Computed values

| Compound | Space group | Case | Method | Remark | Result | lab value |
|---|---|---|---|---|---|---|
| Ca2PbUS6 | No. 146 | - | r²SCAN+rVV10 | - | electrons per atom (filled shells, S 3p) 4.7; band centre from the valence band top (filled shells, S 3p) -2.09 eV | - |
| Cs2TeOF4 | No. 63 | - | r2SCAN meta-GGA | - | energy above hull 0.0 meV/atom; cohesive energy 3.71 eV/atom; density 4.60 g/cm³; formation energy with spin-orbit coupling -2.458 eV/atom | - |
| CaV4O8 | No. 8 | - | r2SCAN meta-GGA | - | net magnetic moment 0.46 μB per atom | - |
| RbLi(NH2)2 | No. 62 | - | r²SCAN+rVV10 | - | mean electron effective mass 0.49 electron masses | - |
| Y2NiAg3 | No. 25 | - | r2SCAN meta-GGA | - | electrons per atom (filled shells, Y 4d) 2.1; band centre from the Fermi level (filled shells, Y 4d) -2.14 eV; electrons per atom (filled shells, Ni 3d) 8.9; band centre from the Fermi level (filled shells, Ni 3d) -1.39 eV; electrons per atom (filled shells, Ag 4d) 9.8; band centre from the Fermi level (filled shells, Ag 4d) -5.18 eV | - |
| HfSbAs | P4/nmm | - | r2SCAN meta-GGA | - | interband ε2 (3 eV) 18; interband ε2 (5 eV) 15 | - |
| Ni3Au2Zn4 | C2/m | - | r2SCAN meta-GGA | - | mean Bader charge (Ni) -0.04 e; mean Bader charge (Au) -0.76 e; mean Bader charge (Zn) 0.41 e | - |
| cubic TaIr3(110)/cubic AlAs(110) contact | - | - | r²SCAN+rVV10 with HSE06 band edges | this method failed a lab check: a barrier's change between two metals on one substrate | electron barrier 0.93 eV; hole barrier 1.05 eV | - |
| Sr2CoNbO6 | Fm-3m | - | r²SCAN+SOC | - | valence spin splitting 0.00 meV; valence spin splitting coefficient α 0.00 eV Å; conduction spin splitting 0.00 meV; conduction spin splitting coefficient α 0.00 eV Å | - |
| TiFe4Ga | No. 216 | - | r2SCAN meta-GGA | - | electrons per atom (filled shells, Ti 3d) 2.9; band centre from the Fermi level (filled shells, Ti 3d) -1.83 eV; electrons per atom (filled shells, Fe 3d) 6.8; band centre from the Fermi level (filled shells, Fe 3d) -2.40 eV; electrons per atom (filled shells, Ga 4s) 1.3; band centre from the Fermi level (filled shells, Ga 4s) -7.32 eV | - |
| FeGa2 | No. 123 | - | WC | not the ground state; doubtful | density of states within about 0.2 eV of the Fermi level 0.688 states/eV per atom; mean Fermi velocity 4.112 10⁵ m/s | - |
| Zr2Ti2Mn3Rh | No. 99 | 2/2 SL | r2SCAN meta-GGA | doubtful | volume 16.5 Å³ per atom | - |
| CaMg2As2 | No. 164 | magnesium vacancy | r²SCAN with HSE06 band edges | - | transition level above valence band (0/-1) 0.03 eV; transition level below conduction band (0/-1) 1.88 eV; transition level above valence band (-1/-2) 0.11 eV; transition level below conduction band (-1/-2) 1.80 eV | - |
| simple hexagonal Sn | - | - | DFT (PBEsol) | - | volume 26.6 Å³ per atom | Sn (I41/amd): volume 27.06 Å³/atom (298 K, diffraction) |
| TaPt3Se6Te2 | No. 156 | - | DFT-LDA | doubtful: it includes the strain energy of another functional's geometry | formation energy -0.43 eV per atom | - |
| Sr3LaWN5 | No. 4 | - | r2SCAN meta-GGA | - | net magnetic moment 0.00 μB per atom | - |
| MgGa2SiAs4 | No. 121 | - | r2SCAN meta-GGA | signs depend on the cell's orientation | Pockels coefficient (r63) 2.94 pm/V; Pockels coefficient (r41) 2.74 pm/V | - |
| cubic YMg(110) deposited on cubic ZnS(110) | - | - | r²SCAN+rVV10 | - | shortest distance across 2.77 Å; interface dipole -0.410 eV | - |
| NiPdZn4 | No. 12 | - | r2SCAN meta-GGA | - | elastic constant (C46) 0.9 GPa | - |
| La2Ag2O2TeSe | P4mm | Ag vacancy | HSE06 hybrid DFT | further charges may be stable | transition level above valence band (0/-1) 0.03 eV; transition level below conduction band (0/-1) 2.02 eV | - |
| SrPdAuAl2 | No. 129 | - | r2SCAN meta-GGA | - | plasma frequency 5.09 eV; rms Fermi velocity 6.15 ×10⁵ m/s; resistivity times mean free path 12.6 ×10⁻¹⁶ Ω m²; lowest plasma frequency 4.18 eV; highest plasma frequency 5.49 eV; resistivity times mean free path along best axis 10.5 ×10⁻¹⁶ Ω m² | - |
| V2OF4 | C2/c | - | r²SCAN+U | - | hole mass (at 3° from a) 13 m_e | - |
| Cu2Zn2Ga | No. 164 | - | r2SCAN meta-GGA | - | formation energy -0.09 eV per atom | - |
| Ta2CTe2 | No. 164 | - | r²SCAN+rVV10 | - | resistivity times mean free path along worst axis 194 ×10⁻¹⁶ Ω m² | - |